DFT results

LAK gives Al2In2N3Sb (Cm, no. 8) a density of states within about 0.2 eV of the Fermi energy of 0.166 states/eV per atom.
WC gives Ga5CoU (P4/mmm, no. 123) a density of states within about 0.2 eV of the Fermi energy of 0.659 states/eV per atom.
HSE gives HfWO4 (Imm2, no. 44) (on the lattice of WTiO4) a density of states within about 0.2 eV of the Fermi energy of 0.203 states/eV per atom.
SCAN predicts that GaSc3N (Pm-3m, no. 221) has a density of states within about 0.2 eV of the Fermi energy of 0.442 states/eV per atom.
HSE predicts that SnCd4S3Te2 (R3m, no. 160) has a density of states within about 0.2 eV of the Fermi energy of 0.110 states/eV per atom.
rVV10 predicts that a sheet of Hf2VSnSe8 (P2/m) (2 layers) (remark: not the ground state) has a density of states within about 0.2 eV of the Fermi energy of 0.214 states/eV per atom, an electron spin polarization in an energy window around EF of 20.75 % and a max. atomic spin moment ms of 0.619 μ_B.
r²SCAN gives L12 Ir3V (+3% uniaxial strain along [001], other dimensions held) a density of states within about 0.2 eV of the Fermi energy of 0.513 states/eV per atom, an average band velocity magnitude at EF of 4.996 10⁵ m/s, an E(ε) − E(0) of 20.62 meV atom⁻¹ and a stress along the uniaxial loading direction (positive for tension) of 15.58 GPa.
OFR2 predicts that CoPtNiSi6 (P3m1) has a density of states within about 0.2 eV of the Fermi energy of 0.175 states/eV per atom.
r²SCAN gives Si3C (Imm2, no. 44) (-3% biaxial strain in the (001) plane) a density of states within about 0.2 eV of the Fermi energy of 0.161 states/eV per atom, an E(ε) − E(0) of 20.79 meV atom⁻¹ and an average in-plane stress (σxx + σyy)/2 (tensile > 0) of -7.019 GPa.
r²SCAN gives CuGe2P3 (Imm2) (on the lattice of CuGe2As3) a density of states within about 0.2 eV of the Fermi energy of 0.087 states/eV per atom.
optB86b-vdW predicts that TiTe2 (R-3m, no. 166) has a density of states within about 0.2 eV of the Fermi energy of 0.507 states/eV per atom and an average band velocity magnitude at EF of 4.156 10⁵ m/s.
r²SCAN predicts that CuPd2Co2 (I4mm, no. 107) has a density of states within about 0.2 eV of the Fermi energy of 0.686 states/eV per atom, an electron spin polarization in an energy window around EF of -54.30 % and a max. atomic spin moment ms of 2.042 μ_B.
GGA-PBEsol gives a film with its surfaces parallel to the (001) planes of In2IrSr (about 8 Å thick, with Ga for the outermost In) a density of states within about 0.2 eV of the Fermi energy of 0.498 states/eV per atom.
HSE predicts that AgSb3 (R-3m, no. 166) has a density of states within about 0.2 eV of the Fermi energy of 0.446 states/eV per atom and an average band velocity magnitude at EF of 11.10 10⁵ m/s.
r²SCAN predicts that a film with its surfaces parallel to the (0001) planes of Co2Si3 (about 9 Å thick, with Ge for the outermost Si) has a density of states within about 0.2 eV of the Fermi energy of 0.680 states/eV per atom.
GGA-PBEsol gives CaSb2RuO6 (R3, no. 146) a density of states within about 0.2 eV of the Fermi energy of 0.426 states/eV per atom, an electron spin polarization in an energy window around EF of -93.58 % and a max. atomic spin moment ms of 1.101 μ_B.
r²SCAN predicts that FeB (Pnma, no. 62) has a density of states within about 0.2 eV of the Fermi energy of 0.532 states/eV per atom, an electron spin polarization in an energy window around EF of -45.40 % and a max. atomic spin moment ms of 2.172 μ_B. In experiments on it, the ordered moment is 1.1 μB (for Fe, 4 K, magnetisation).
HSE predicts that GaSc4C2Sb (P-6m2, no. 187) has a density of states within about 0.2 eV of the Fermi energy of 0.188 states/eV per atom.
r2SCAN-L predicts that purple plague (Al2Au) (-0.5% biaxial strain in the (111) plane) has a density of states within about 0.2 eV of the Fermi energy of 0.308 states/eV per atom, an average band velocity magnitude at EF of 10.69 10⁵ m/s, an E(ε) − E(0) of 0.399 meV atom⁻¹ and an average in-plane stress (σxx + σyy)/2 (tensile > 0) of -0.664 GPa.
mTASK predicts that Al4Au2PtPdCa2 (Amm2, no. 38) has a density of states within about 0.2 eV of the Fermi energy of 0.415 states/eV per atom.
r²SCAN predicts that Al3Co4Ge (Pmmm, no. 47) has a density of states within about 0.2 eV of the Fermi energy of 0.373 states/eV per atom, an electron spin polarization in an energy window around EF of 53.93 % and a max. atomic spin moment ms of 0.631 μ_B.
r²SCAN predicts that WRu2Ni (I4/mmm) has a density of states within about 0.2 eV of the Fermi energy of 1.036 states/eV per atom and an average band velocity magnitude at EF of 4.050 10⁵ m/s.
r²SCAN gives Sn2TiMnLa (I-4m2, no. 119) (remark: doubtful) a density of states within about 0.2 eV of the Fermi energy of 0.735 states/eV per atom, an electron spin polarization in an energy window around EF of -26.00 %, a G_VRH of 31.30 GPa, a polycrystalline Young's modulus (Hill) of 81.81 GPa, a single-crystal elastic constant C11 of 101.4 GPa and a single-crystal elastic constant C12 of 52.21 GPa.
r²SCAN gives Ti4AsSbBi2 (P2/m) a density of states within about 0.2 eV of the Fermi energy of 0.673 states/eV per atom.
r²SCAN gives the (0001) Ru3V surface (P63/mmc, no. 194) (8.4 Å film) a density of states within about 0.2 eV of the Fermi energy of 0.904 states/eV per atom.
WC gives SrMg2PtZn (I4mm) a density of states within about 0.2 eV of the Fermi energy of 0.485 states/eV per atom.
GGA-PBEsol gives ZrS (P4/nmm, no. 129) a density of states within about 0.2 eV of the Fermi energy of 0.662 states/eV per atom and an average band velocity magnitude at EF of 5.034 10⁵ m/s.
WC predicts that β-USi2 (P6/mmm, no. 191) (+3% biaxial strain in the (10-10) plane) has a density of states within about 0.2 eV of the Fermi energy of 1.811 states/eV per atom, an average band velocity magnitude at EF of 1.717 10⁵ m/s, an electron spin polarization in an energy window around EF of 46.01 % and a max. atomic spin moment ms of 1.364 μ_B.
r²SCAN predicts that Al4GaN2As3 (R3m, no. 160) (+1.5% biaxial strain in the (0001) plane, other dimensions held) has a density of states within about 0.2 eV of the Fermi energy of 0.037 states/eV per atom, an E(ε) − E(0) of 5.292 meV atom⁻¹ and an average in-plane stress (σxx + σyy)/2 (tensile > 0) of 3.139 GPa.
r2SCAN+SOC gives In2CuAgAu2 (P-4m2, no. 115) a density of states within about 0.2 eV of the Fermi energy of 0.368 states/eV per atom.
GGA-PBEsol gives PbSn2Si (P-6m2, no. 187) a density of states within about 0.2 eV of the Fermi energy of 0.221 states/eV per atom.
GGA-PBEsol gives MoHf4 (Fmmm, no. 69) a density of states within about 0.2 eV of the Fermi energy of 1.387 states/eV per atom and an E − E(R-3m) of 91.14 meV atom⁻¹.